{"formula": "RaAl2S4", "sg": "I422", "xc": "DFT (r2SCAN)", "volume [Å^3/atom]": 27}
{"formula": "rhombohedral Mg3MoO6", "sg": "R3", "case": "gap: HSE06, wavelength: 589, thickness: 500", "xc": "an independent-particle absorption spectrum (r2SCAN, shifted to HSE06's gap)", "computed absorption onset relative to the band gap [eV]": 0.17, "difference in optical absorption threshold between polarizations [eV]": 0.02, "abs. coeff. (589 nm) [per μm]": 0.00, "maximum theoretical power conversion efficiency (PCE) of a solar absorber layer 500 nm thick [%]": 0.1, "optical constant n at 589 nm": 2.21, "birefringence at a wavelength of 589 nm": 0.036}
{"formula": "CsRbLi2Cl4", "sg": "P4mm", "xc": "r2SCAN+rVV10", "heat of formation [eV atom⁻¹]": -2.2}
{"formula": "tetragonal Mg4AlPS4", "sg": "I-4", "xc": "DFT (r2SCAN)", "electron effective mass [mₑ]": 0.43}
{"formula": "monoclinic Bi2Sb2Se3Te3", "sg": "Cm", "case": "two-dimensional structure, 3 layers", "xc": "vdW-DF-C09", "remark": "doubtful", "surface EA [eV]": 5.3}
{"formula": "orthorhombic Ga3P2Sb", "sg": "Imm2", "xc": "DFT (PBEsol)", "computed lowest direct band-gap energy E_dir [eV]": 0.643, "lab value": "Ga3P2Sb (alloy, F-43m): band gap = 1.65 eV (film)"}
{"formula": "orthorhombic CdNiVO4", "sg": "Imma", "case": "transition: Curie", "xc": "r2SCAN fit to orders, Monte Carlo", "Curie temperature T_C by total-energy mapping [K]": 60}
{"formula": "LaRu2P2", "sg": "I4/mmm", "xc": "DFT (PBEsol)", "C33 [GPa]": 108.0, "C44 [GPa]": 65.25, "Poisson's ratio ν_H in the Hill approximation": 0.247, "longitudinal wave velocity of the polycrystalline aggregate [km s⁻¹]": 5.366, "polycrystalline shear wave velocity [km s⁻¹]": 3.110, "elastic Debye temperature θ_D [K]": 399.2}
{"formula": "Ba2BeO3", "sg": "Cmc21", "xc": "hybrid DFT (HSE06)", "computed electronic band gap [eV]": 3.6}
{"formula": "tetragonal GdMnO4", "sg": "P4/nmm", "xc": "r2SCAN+U", "remark": "the magnetic order is undecided", "max. atomic moment [μ_B]": 6.87, "volume magnetization μ_0M [T]": 0.00, "Fermi-level spin polarization magnitude [%]": 0.0, "ferromagnetic stabilization energy relative to the lowest competing magnetic order [meV per magnetic atom]": -1}
{"formula": "La3SiBr3", "sg": "Pm-3m", "xc": "DFT (r2SCAN)", "electrical resistivity due to phonon scattering at 300 K in the direction of highest conductivity, calculated with r²SCAN [μΩ cm]": 42.03, "ρ_max/ρ_min over crystal directions in r2SCAN": 1, "Ziman resistivity ρ_e-ph at T = 77 K [μΩ cm]": 7.33, "phonon-limited temperature coefficient of resistivity α (r2SCAN, 300 K) [% per K]": 0.36, "Drude relaxation time at 300 K (r2SCAN) [fs]": 10.7, "r2SCAN plasma frequency [eV]": 3.29}
{"formula": "trigonal In2GaSb3", "sg": "P3m1", "xc": "MACE-MPA-0 (machine-learned potential)", "volume [Å^3/atom]": 34}
{"formula": "hexagonal LaCu2", "sg": "P6/mmm", "case": "at 10 GPa", "xc": "DFT (PBEsol)", "ab-plane ρ × λ [10⁻¹⁶ Ω m²]": 9.221, "ρ × λ parallel to the c axis [10⁻¹⁶ Ω m²]": 12.82}
{"formula": "RbCoPd4", "sg": "Cmmm", "xc": "DFT (r2SCAN)", "max. atomic moment [μ_B]": 2.37, "volume magnetization μ_0M [T]": 0.00, "Fermi-level spin polarization magnitude [%]": 0.0, "ferromagnetic stabilization energy relative to the lowest competing magnetic order [meV per magnetic atom]": -5}
{"formula": "trigonal NaLaSnI3Br3", "sg": "P3", "xc": "r2SCAN with spin-orbit coupling", "CBM spin splitting (r2SCAN) [meV]": 22, "proportion of spin along one axis at the top of the valence band (r2SCAN meta-GGA) [%]": 50, "r²SCAN spin-splitting energy ΔE at the VBM [meV]": 14, "r2SCAN Rashba coefficient α_R at the valence band maximum [eV Å]": 0.20, "valley splitting Δ_v of the valence band edge at the r²SCAN level [meV]": 0.000}
{"formula": "trigonal zirconium monoiodide", "sg": "P-3m1", "xc": "rev-vdW-DF2", "magnetic moment [μ_B/atom]": 0.0}
{"formula": "rock-salt TiC", "sg": "Fm-3m", "case": "-0.8% biaxial strain in the (001) plane", "xc": "DFT (PBE)", "density of states within about 0.2 eV of the Fermi energy [states/eV per atom]": 0.146}
{"formula": "(11-20) trigonal CoZnOS surface", "sg": "P3m1", "case": "3.4 Å film", "xc": "DFT (PBEsol)", "largest single-site spin moment (m_max) [μ_B]": 2.205}
{"formula": "orthorhombic ZrTa2Nb3N6", "sg": "Amm2", "xc": "DFT (PBEsol)", "heat of formation [eV atom⁻¹]": -1.7}
{"formula": "Ti2NbCN2", "sg": "I4mm", "case": "on the lattice of Zr2NbCN2", "xc": "optB86b-vdW", "density of states within about 0.2 eV of the Fermi energy [states/eV per atom]": 0.423}
{"formula": "tetragonal RhNiAg2", "sg": "P4/mmm", "xc": "WC", "density of states within about 0.2 eV of the Fermi energy [states/eV per atom]": 1.305, "average v_F [10⁵ m/s]": 2.790, "spin polarization P close to the Fermi level [%]": -50.37, "largest single-site spin moment (m_max) [μ_B]": 0.570}
{"formula": "Ir2AgZn2B2", "sg": "I4/mmm", "xc": "DFT (r2SCAN)", "ρ_calc [g cm⁻³]": 12.30, "energy above the convex hull of competing phases [meV per atom]": 14, "cohesive energy of the solid [eV atom⁻¹]": 4.89, "total DOS at the Fermi energy [per eV per atom]": 0.18}
{"formula": "trigonal BaMg2Sb2", "sg": "P-3m1", "case": "-0.8% biaxial strain in the (0001) plane", "xc": "HSE06@PBE", "computed electronic band gap [eV]": 1.4}
{"formula": "hcp cadmium", "sg": "P63/mmc", "xc": "DFT (r2SCAN)", "a-axis lattice constant [Å]": 2.963, "lattice constant c [Å]": 5.791, "ρ_calc [g cm⁻³]": 8.477, "average nearest-neighbor distance [Å]": 2.963, "minimum first-shell coordination distance d_min of Cd [Å]": 2.963, "distance from Cd to its farthest first-shell neighbor [Å]": 3.363, "lab value": "a = 2.97 Å (hcp), density = 8.64 g/cm³ (distorted hcp)"}
{"formula": "BAs doped to 10^19.05 cm⁻³ with beryllium and grown at 900 °C in 10^0 bar of hydrogen with the anion chemical potential a fraction 1 of the way from the anion-poor to the anion-rich limit", "xc": "VASP (PBEsol)", "remark": "in holes, at the solubility limit", "log10 doping limit (cm⁻³)": 19.87}
{"formula": "rhombohedral NaBiSe2", "sg": "R-3m", "xc": "hybrid DFT (HSE06)", "computed smallest direct band-gap energy E_g,dir [eV]": 1.83}
{"formula": "Na4Ag3Cl7", "sg": "I4/mmm", "xc": "r2SCAN+rVV10", "magnetic moment [μ_B/atom]": 0.0}
{"formula": "tetragonal Li2PbSn", "sg": "I4/mmm", "xc": "phonons alone in r2SCAN, at 300 K", "r2SCAN electron mean free path at 300 K [nm]": 9.1}
{"formula": "Bi2Sn2Se2S3", "sg": "P-3m1", "xc": "G0W0 from r2SCAN, before the exciton", "computed G₀W₀ quasiparticle gap (excitonic effects neglected) [eV]": 0.62}
{"formula": "YCd2AuSe4", "sg": "P-3m1", "xc": "DFT (r2SCAN)", "high-frequency dielectric constant ε_∞": 5.99, "lowest optical phonon frequency at Γ [cm^-1]": 16, "highest phonon frequency at Γ with the non-analytical term correction [cm^-1]": 247}
{"formula": "HgSe", "sg": "Cmcm", "xc": "optB86b-vdW", "volume [Å^3/atom]": 29, "lab value": "HgSe (F-43m): volume = 28.15 Å³/atom (diffraction)"}
{"formula": "monoclinic CsBiO2", "sg": "P21/c", "xc": "r2SCAN+rVV10", "static dielectric constant": 20}